Q: What does r2SCAN give for rubidium silver beryllium fluoride (RbAgBe₂F₆) [C2/c]?
A: The ΔE(VB1–VB2) is 0.00 eV.

Q: What does r2SCAN with HSE06 band edges give for a Mg substitutional on Cu in Cu₂ZnSiTe₂S₂ [C2] (at the defect's most favorable μ limit)?
A: The E_form at the VBM (q = +1) is 0.33 eV, the E_form at the VBM (q = 0) is 2.09 eV and the E_form at the VBM (q = -1) is 4.07 eV.

Q: What does r2SCAN + spin-orbit coupling give for conduction-band electrons in ordered GeTe₀.₂₅Se₀.₇₅ [R3m] (remark: The undoped crystal's own electrons and holes change the coefficient by 10 μV/K or more up to 10¹⁸ per cm³ at 300 K, up to 10¹⁹ at 600 K and up to 10²⁰ at 900 K, and the second set's often at heavier doping and lower temperature too. Those values hang on the gap, and on giving electrons and holes the same relaxation time. r2SCAN usually makes a gap too narrow. HSE06 gives these bands a gap of 0.21 eV)?
A: The (S²σ/τ)_max at T = 300 K is 7.2 ×10¹⁰ W/(m K² s), the (S²σ/τ)_max at T = 600 K is 28 ×10¹⁰ W/(m K² s) and the (S²σ/τ)_max at T = 900 K is 58 ×10¹⁰ W/(m K² s).

Task: estimate the r2SCAN result for intermetallic Zr₂FeNi₃ [R3̄m].
Answer: average volume per atom 14 Å3/atom

Q: What does LDA give for a neutral Pb vacancy in lead cadmium sulfide (PbCd₃S₄) [Pm] (relative to the pure elements, supercell of 32 atoms) (remark: doubtful: it includes the strain energy of another functional's geometry)?
A: The energy of formation is 2.1 eV.

Task: estimate the HSE06 result for Si₂CN₄ [Aea2] (under uniaxial strain of -1.2% in the [100] direction).
Answer: length of lattice vector a 5.419 Å, lattice parameter b 13.94 Å, cell parameter along the c axis 4.862 Å, calculated density 2.246 g/cm^3, mean nearest-neighbour distance 1.488 Å and shortest N–X distance (X in the first shell) 1.199 Å
When Si2CN4 (Aea2) is measured, a = 5.44, b = 13.58, c = 4.81 Å (powder, diffraction, on the paper's own axes).

Q: What does r2SCAN give for intermetallic Pd₄Zn [R3̄m]?
A: The average volume per atom is 15 Å3/atom.

Task: estimate the HSE06 result for silver cadmium chloride (AgCdCl₆) [P1̄].
Answer: calculated VBM–CBM gap 1.6 eV

Q: What does r2SCAN with HSE06 band edges give for an Er substitutional on Zr in zirconium tungsten oxide (ZrW₂O₈) [P2₁3]?
A: The number of unpaired non-4f electrons (q = +1) is 0.00, the number of unpaired non-4f electrons (q = 0) is 1 and the number of unpaired non-4f electrons (q = -1) is 0.00.

Task: estimate the r2SCAN result for intermetallic Sr₂RhAu [Amm2].
Answer: reflectance (λ = 450 nm) 48 %, reflectance (λ = 550 nm) 52 %, reflectance (λ = 633 nm) 49 % and reflectance (λ = 650 nm) 49 %

Task: estimate the HSE06 result for Ba2ScMoO6 [I4/mmm].
Answer: max. abs. magnetic moment per Mo atom (within atomic spheres) 0.49 μ_B

Q: What does r2SCAN with HSE06 band edges give for F on O's site in α-TeO2 [P41212] (in the growth that favours it most)?
A: The E_form at the VBM (q = +1) is -1.72 eV, the E_form at the VBM (q = 0) is 1.33 eV and the E_form at the VBM (q = -1) is 3.94 eV.